Calculated properties

HgAt3 (C2) by r2SCAN+rVV10 → E above hull 3 meV/atom, ρ 7.98 g/cm³, formation energy per atom including spin-orbit coupling -0.123 eV/atom
wurtzite boron monophosphide (P63mc, hexagonal), +1% uniaxial deformation along [11-20] by r2SCAN → frequency of the lowest Γ-point optical mode (negative values denote imaginary frequencies) 223.8 cm⁻¹, Tr(κL)/3 at room temperature 377.3 W/m-K, in-plane (⊥ c) lattice thermal conductivity at room temperature 396.9 W/m-K, c-axis component of the lattice thermal conductivity tensor at room temperature 338.2 W/m-K, isotopically pure lattice thermal conductivity κ_pure at room temperature, averaged over x, y and z 408.1 W/m-K; vs experiment: unstrained BP (F-43m): thermal conductivity 490 W/(m K) (295 K, time-domain thermoreflectance), thermal conductivity 540 W/(m K); unstrained BP (cubic, F-43m): thermal conductivity 500 W/(m K) (298 K)